Calculations on 2H-AgInO2 [P63/mmc] with r2SCAN meta-GGA yield a formation enthalpy of -1.2 eV/atom.

Calculations on monoclinic manganese(III) phosphate [C2/c, monoclinic] with HSE06 hybrid DFT yield a magnitude of the largest Mn magnetic moment within atomic spheres of 3.23 Bohr magnetons.

Calculations on HfRuSn [P-62m] with r2SCAN meta-GGA yield a hafnium 5d density of states at the Fermi energy per eV per hafnium atom of 0.24, a ruthenium 4d density of states at the Fermi energy per eV per ruthenium atom of 0.42, a tin 5s density of states at the Fermi energy per eV per tin atom of 0.009 and a tin 5p density of states at the Fermi energy per eV per tin atom of 0.17.

With r2SCAN with spin–orbit coupling, we obtain for electron carriers in orthorhombic strontium zinc oxide [Pna2₁, orthorhombic] a S (600 K, doping 1e+18 cm⁻³) of -452 uV/K, a S (600 K, doping 1e+19 cm⁻³) of -259 uV/K and a S (600 K, doping 1e+20 cm⁻³) of -97 uV/K.

Calculations on trigonal Cd₂MgS₂Te [P3m1, trigonal] with DFT (PBEsol) yield a lowest q = 0 optical phonon frequency ν_opt (minus sign if imaginary) of 30.64 cm⁻¹.

With r2SCAN meta-GGA, we obtain for hexagonal SnRh₂Mg₄Ge [P6̄m2, hexagonal] a volume of 18 Å3/atom.

With HSEsol, we obtain for trigonal Sc₂CI₂ [P3̄m1, trigonal] a calculated smallest direct gap of 1.912 eV.

Calculations on Au2Ag2SnSb [R3m] with r2SCAN+SOC yield a calculated band-gap energy of 0.0 eV.

With r2SCAN meta-GGA, we obtain for zinc-blende magnesium sulfide a real part of the refractive index of 1.939. Measurements on MgS (B1, Fm-3m) find a refractive index of 2.271 (at 589 nm).

With DFT (PBEsol), we obtain for monoclinic PtCaAs₂O₈ [C2/m, monoclinic] a lowest q = 0 optical phonon frequency ν_opt (minus sign if imaginary) of 56.04 cm⁻¹, an average electronic part of the relative permittivity of 4.301 and a n_avg (long-wavelength limit, mean over directions) of 2.074.

Calculations on zircon-type scandium phosphate with DFT (PBEsol) yield a lowest q = 0 optical phonon frequency ν_opt (minus sign if imaginary) of 118.3 cm⁻¹, an orientation-averaged phonon thermal conductivity at 300 K of 16.13 W/m-K, a lattice thermal conductivity perpendicular to the c axis at 300 K of 13.47 W/m-K, a c-axis component of the lattice thermal conductivity tensor at 300 K of 21.47 W/m-K and an orientation-averaged phonon thermal conductivity at 300 K for isotopically pure material of 16.16 W/m-K.

Calculations on La3CuGa10 [Pmmm] with r2SCAN meta-GGA yield a bare intraband plasma frequency ħω_p of 3.44 eV, a lowest principal unscreened plasma frequency of 2.06 eV, a lowest plasmon excitation energy of 13.55 eV, a localised surface plasmon Q factor (−ε_1/ε_2) for 633 nm light of 0.01, a total solar absorptance of an opaque surface of 41 % and a luminous transmittance of a 10 nm thick film of 19 %.

Calculations on Zr6Zn23B [Fm-3m] with r2SCAN meta-GGA yield a K_0 of 116 GPa.

Calculations on orthorhombic Cd₂Zn₂S₃Se [Pmm2, orthorhombic] with HSE06 hybrid DFT yield a calculated smallest direct gap of 2.292 eV and a median of the energy distribution of optical transitions of 7.042 eV.

With r2SCAN meta-GGA, we obtain for orthorhombic Ni₃Te₂ [Ibam, orthorhombic] a volume of 16 Å3/atom. In the lab, Ni3Te2 (P21/m) shows a volume of 17.41 Å³/atom (diffraction).

With r2SCAN with HSE06 band edges, we obtain for crystalline HfZr on a-Al₂O₃, with 4.5 interfacial O atoms per nm² (remark: a learned potential made the glass; doubtful) a hole injection barrier of 4.819 eV.